First-principles data

Calculations on Co3NbP4O16 (No. 6) with r2SCAN+U yield a magnetic moment of 0.00 μB/atom.
With DFT (r2SCAN), we obtain for YMg11Au (C2/m) a hyperbolic bandwidth of 0.00 eV and a mean imaginary part of the interband dielectric function from 800 to 2500 nm of 57.
Calculations on nitrogen on the oxygen site (N(O)) in cobalt niobium oxide (CoNbO4) (No. 12) (Wyckoff position 4i (0.26, 0, 0.64), chemical potentials set by the decomposition products) with r2SCAN with HSE06 band edges yield a formation energy in the +1 charge state with the Fermi level at the valence band maximum of 2.48 eV, a formation energy in the 0 charge state with the Fermi level at the valence band maximum of 3.84 eV and a formation energy in the -1 charge state with the Fermi level at the valence band maximum of 6.08 eV.
With r2SCAN+U, we obtain for lithium barium plutonium oxide (Li2Ba2PuO6) (No. 166) a formation energy from the elements of -2.74 eV per atom.
With DFT (r2SCAN), we obtain for calcium cobalt ruthenium boride (Ca2CoRu3B4) (No. 5) a magnetic moment of 0.00 μB/atom.
With r2SCAN with HSE06 band edges, we obtain for the ruthenium interstitial (Ru(i)) in wurtzite aluminum nitride (No. 186) (in the growth limit that most favours this defect) a formation energy in the +4 charge state with the Fermi level at the valence band maximum of 2.29 eV, a formation energy in the +3 charge state with the Fermi level at the valence band maximum of 1.60 eV, a formation energy in the +2 charge state with the Fermi level at the valence band maximum of 2.31 eV, a formation energy in the +1 charge state with the Fermi level at the valence band maximum of 5.84 eV, a formation energy in the -1 charge state with the Fermi level at the valence band maximum of 13.96 eV and a formation energy in the -2 charge state with the Fermi level at the valence band maximum of 18.93 eV.
With DFT (r2SCAN), we obtain for the (310) surface of potassium platinum silicide (KPt4Si4) (No. 97) a WF of 3.85 eV.
With r2SCAN+U, we obtain for Sr2LaNpO6 (P21/c) a computed E_g (direct) of 1.85 eV and a computed band gap including spin-orbit coupling of 1.60 eV.
With DFT (r2SCAN), we obtain for Hf3Pd2PtAl3 (P-6) a nearest-neighbour bond length d(Pd–Al) of 2.55 Å, a nearest-neighbour bond length d(Pt–Al) of 2.70 Å, a nearest-neighbour bond length d(Hf–Pt) of 2.76 Å and a nearest-neighbour bond length d(Hf–Pd) of 2.78 Å.
Calculations on PtGeS4 (No. 12) (600 K) with r2SCAN+rVV10 yield a cubic force at classical thermal amplitudes (% of harmonic) of 19, a % of heat-carrying phonon scattering from 4ph processes of 6 and a percentage of κ_lat carried by phonon coherences of 1.
With r2SCAN+U+rVV10, we obtain for copper molybdenum oxide (Cu3Mo2O9) (No. 2) a formation energy from the elements of -1.43 eV per atom.
With DFT-PBEsol, we obtain for the Nb-Cu-Au-Zn compound Nb3CuAu2Zn6 (No. 65) (-1.2% uniaxial strain parallel to [010]) (remark: without LO-TO splitting) an ω_max(Γ) of 238 cm^-1.
With LAK, we obtain for Li4GaBr5 (I4/m) a hole effective mass m_h* harmonically averaged over directions of 0.519 m₀.
Calculations on Ruddlesden-Popper Ba2SnO4 (I4/mmm) with Boltzmann equation in r2SCAN yield a fraction of the phonon thermal conductivity carried by interband tunneling at room temperature (r2SCAN BTE) of 3.51 %, a lattice thermal conductivity anisotropy ratio κ_max/κ_min at room temperature (BTE, r2SCAN) of 1.33, a lowest directional κ_L at room temperature (r2SCAN, phonon BTE) of 4.99 W/m·K, an average phonon linewidth-to-frequency ratio at room temperature from the Boltzmann transport equation with r2SCAN of 2.33 % and a r2SCAN direction-averaged lattice thermal conductivity κ_L at room temperature of 6.09 W/m·K.
With MACE-MPA-0 (machine-learned potential), we obtain for the (010) surface of uranium cobalt germanide (UCoGe) (No. 62) (film thickness 4.3 Å) a surface energy per unit area of 1.34 J/m².
Calculations on amorphous SbTeSeS (atomic ratio Sb:Te:Se:S = 38:24:14:24) with r2SCAN+rVV10 (remark: a learned potential made the glass; this method failed its lab check; its conductivities tend to be low) yield an Allen-Feldman thermal conductivity at 600 K of 0.175 W/m·K.
With DFT (r2SCAN), we obtain for ordered ZnTe0.5Se0.5 (No. 115) a refractive index n_⊥ for polarisation normal to c of 2.680 and a n_c of 2.679.
Calculations on amorphous Ga–Sn–Zn–O (15.1 at.% Ga, 15.1 at.% Sn, 8.5 at.% Zn and 61.3 at.% O) with r2SCAN+rVV10 (remark: a learned potential made the glass) yield a specific heat capacity in the harmonic approximation at 500 K of 0.508 J g⁻¹ K⁻¹ and a specific heat capacity in the harmonic approximation at 600 K of 0.525 J g⁻¹ K⁻¹.
Calculations on LaAg3Al2 (P6/mmm) with DFT (r2SCAN) (remark: has imaginary modes) yield a lowest phonon frequency ω_min (imaginary shown as negative) of -17 cm^-1 and a maximum phonon wavenumber of 288 cm^-1.
With DFT (r2SCAN), we obtain for Zn2SeS (P-4m2) a mass-specific heat capacity at room temperature of 0.385 J g⁻¹ K⁻¹.
Calculations on mobile holes (h⁺) in La2SiO5 (lanthanum oxyorthosilicate) (No. 15) with HSE06+SOC (remark: The holes are so heavy that they may hop rather than move in bands, which the calculation assumes) yield a thermopower S with 1e+18 carriers/cm³ at 900 K of 835 uV/K, a thermopower S with 1e+19 carriers/cm³ at 900 K of 637 uV/K, a thermopower S with 1e+20 carriers/cm³ at 900 K of 438 uV/K and a thermopower S with 1e+21 carriers/cm³ at 900 K of 242 uV/K.
With r2SCAN+U, we obtain for strontium cobalt scandium oxide (Sr2CoScO6) (No. 12) a computed width of the forbidden gap in the insulating spin sub-band of 1.37 eV.
In the lab, ReTeS (F-43m) shows a volume of 21.19 Å³/atom (diffraction). Calculations on ReTeS (No. 216) with r2SCAN+rVV10 yield a mean atomic volume of 21.3 Å³/atom.
Calculations on the Ti-Ta-Mo compound Ti3TaMo (No. 12) with DFT (r2SCAN) yield an electron occupation of the 3d subshell per titanium atom of 2.9, a Ti 3d-band center vs. E_F (occupied states) of -1.24 eV, an electron occupation of the 5d subshell per tantalum atom of 4.1, a Ta 5d-band center vs. E_F (occupied states) of -1.74 eV, an electron occupation of the 4d subshell per molybdenum atom of 5.6 and a Mo 4d-band center vs. E_F (occupied states) of -1.84 eV.